At the HSE06 level, Na$_{5}$FrAs$_{2}$ (Immm) shows a calculated least direct gap of 0.33 eV, a calculated band gap with spin-orbit coupling of 0.28 eV and a calculated least direct gap with spin-orbit coupling of 0.28 eV. According to r²SCAN, a (010)-oriented Ti$_{3}$Gd$_{4}$O$_{12}$ surface (P-1) has a surface energy of 0.99 J/m2. According to HSE06 with spin-orbit coupling where it matters, averaged at 300 K, over all directions, WNb$_{2}$ThO$_{10}$ (Cmm2) (carriers: holes) has a mean hole mass in HSE06 of 0.82 mₑ. According to r²SCAN, In$_{2}$MgLa$_{3}$ (P4/mmm) has a formation energy of -0.47 eV/atom. At the r2SCAN+rVV10 level, ZnSr$_{2}$SbP (P2$_{1}$/m) (at 300 K) shows a cubic forces at classical thermal displacements percent of harmonic of 21, a four phonon percent of heat carrying phonons scattering of 11 and a tunnelling percent of conductivity of 4. According to HSE06 with spin-orbit coupling where it matters, at 300 K, SrGeSe$_{2}$ (Pmc2$_{1}$) has a density-of-states mass of the electrons in HSE06 of 0.36 mₑ. At the r2SCAN+rVV10 with HSE06 band edges level, Li on Be's site in Ag2BeSnSe4 (I-42m) (in the growth that favours it most) shows a formation energy with Fermi level at valence band top (charge 0) of 0.30 eV and a formation energy with Fermi level at valence band top (charge -1) of 0.43 eV. At the r2SCAN + SOC level, Mo$_{2}$FeRbO$_{8}$ (P-3m1) shows a magnetic anisotropy constant of 0.028 MJ/m³ and a magnetic anisotropy energy of 0.037 meV per magnetic atom. According to r2SCAN+rVV10 with HSE06 band edges, a monoclinic Ta$_{6}$S (10-1) contact to monoclinic hafnium triselenide (001) (remark: this method failed a lab check: a barrier's change between two metals on one substrate) has an electron barrier of -0.02 eV and a hole barrier of 0.85 eV. According to r²SCAN, Au$_{6}$Mg$_{8}$Sc (R-3) has a width of hyperbolic range of 0.00 eV and a mean interband ε2 from 800 to 2500 nm of 34. At the r2SCAN+rVV10 level, PbNaRb$_{2}$Br$_{5}$ (Cmc2$_{1}$) shows an energy above hull of 28 meV/atom, a cohesive energy of 3.10 eV/atom, a density of 4.29 g/cm³ and a formation energy with spin-orbit coupling of -1.592 eV/atom. According to r²SCAN, a (001)-oriented Sn$_{3}$Ba$_{4}$O$_{10}$ surface (I4/mmm) (O termination above Ba) has an outer atoms move out from slab middle (O) of -0.02 Å. According to HSE06, a fluorine-on-oxygen substitution (FO) in MgCaP$_{2}$O$_{7}$ (P-1) (site 2i at 0.37 0.1 0.66) has a transition level above valence band (+1/-1) of 4.70 eV and a transition level below conduction band (+1/-1) of 2.52 eV. At the r²SCAN level, Sn$_{2}$Rh$_{5}$La (Immm) shows a formation energy of -0.43 eV/atom. At the r2SCAN+U level, Cu3V2F12·12H2O (P-1) shows a bulk over shear modulus of 2.12, a longitudinal sound speed of 4.54 km/s, a transverse sound speed of 2.44 km/s, a mean sound speed of 2.73 km/s, a Debye temperature of 397 K and a minimum lattice thermal conductivity of 1.3 W/(m K). At the r2SCAN+rVV10 level, a (-111)-oriented BiTe$_{2}$Br$_{4}$ surface (P-1) (Br termination above Br and Br) shows an outer atoms move out from slab middle (Br) of -0.09 Å. According to GAM, N2O (Pnma) (at 8 GPa) has a calculated band gap of 5.61 eV. According to r2SCAN+U and HSE06, MnNi$_{2}$F$_{6}$ (P-31m) has a static dielectric constant of 5.9. According to OFR2, MnGa4 (Im-3m) (-1% biaxial strain in the (001) plane) has a density of states within about 0.4 eV of the Fermi level of 0.303 states/eV per atom and a largest spin moment on one atom of 1.377 μB. When unstrained MnGa4 (cubic PtHg4 type, Im-3m) is measured, the ordered moment is 0.8 μB (for Mn, 1.5 K, neutron powder diffraction). According to r²SCAN, SrAu5In2 (Immm) has a quadrupole coupling size (In) of 213 MHz and a highest NQR line (In) of 33.8 MHz. According to r2SCAN+U, CrMgF$_{5}$ (Immm) has a volume of 12.5 Å³/atom. According to r2SCAN+U, W$_{2}$CoLi$_{2}$O$_{8}$ (P-1) has a rms displacement at 298 K (Li, a) of 0.115 Å, a rms displacement at 298 K (Li, b) of 0.119 Å, a rms displacement at 298 K (Li, c) of 0.113 Å, a rms displacement at 298 K (Co, a) of 0.072 Å, a rms displacement at 298 K (Co, b) of 0.078 Å and a rms displacement at 298 K (Co, c) of 0.075 Å. According to HSE06, Co$_{7}$Na$_{4}$O$_{14}$ (P-6) has a calculated band gap of 2.37 eV. According to r²SCAN, Al$_{8}$Rh (I4/mmm) has a reflectance (450 nm) of 73 %, a reflectance (550 nm) of 73 %, a reflectance (633 nm) of 76 % and a reflectance (650 nm) of 76 %. At the r²SCAN level, the (101) surface of CsCuF3 (P4/mbm) (10.0 Å film) shows a surface electron affinity of 5.10 eV. According to r²SCAN, CoVP (P-62m) has a bulk modulus of 223 GPa. According to r2SCAN+U, RaMn(PO4)2 (C2/m) has an energy above hull of 0.0 meV/atom, a density of 4.83 g/cm³ and a formation energy with spin-orbit coupling of -2.611 eV/atom. At the HSE06 level, ZnPbCs$_{2}$O$_{4}$ (I-4) shows a calculated least direct gap of 2.39 eV, a calculated band gap with spin-orbit coupling of 2.41 eV and a calculated least direct gap with spin-orbit coupling of 2.41 eV. At the PET-MAD-S 1.6 (machine-learned potential) level, Al$_{2}$ZnAgSr (Imm2) shows a lowest optical phonon at the zone centre (negative if imaginary) of 84.50 cm⁻¹. According to r2SCAN with HSE06 band edges, a europium-on-dysprosium substitution (EuDy) in double perovskite NbDySr$_{2}$O$_{6}$ has an emission width at 300 K (electron capture at charge +1) of 0.54 eV. According to r2SCAN+rVV10, SbF$_{5}$ (C2/c) has a highest phonon frequency of 749 cm-1, a highest longitudinal phonon frequency at gamma of 749 cm-1, a mean phonon frequency of 313 cm-1, a Debye temperature of the mean phonon frequency of 600 K, a widest phonon gap of 61 cm-1 and a zero point energy of 58.2 meV/atom. According to r²SCAN, Ta6W5Rh (Immm) has a calculated band gap of 0.00 eV.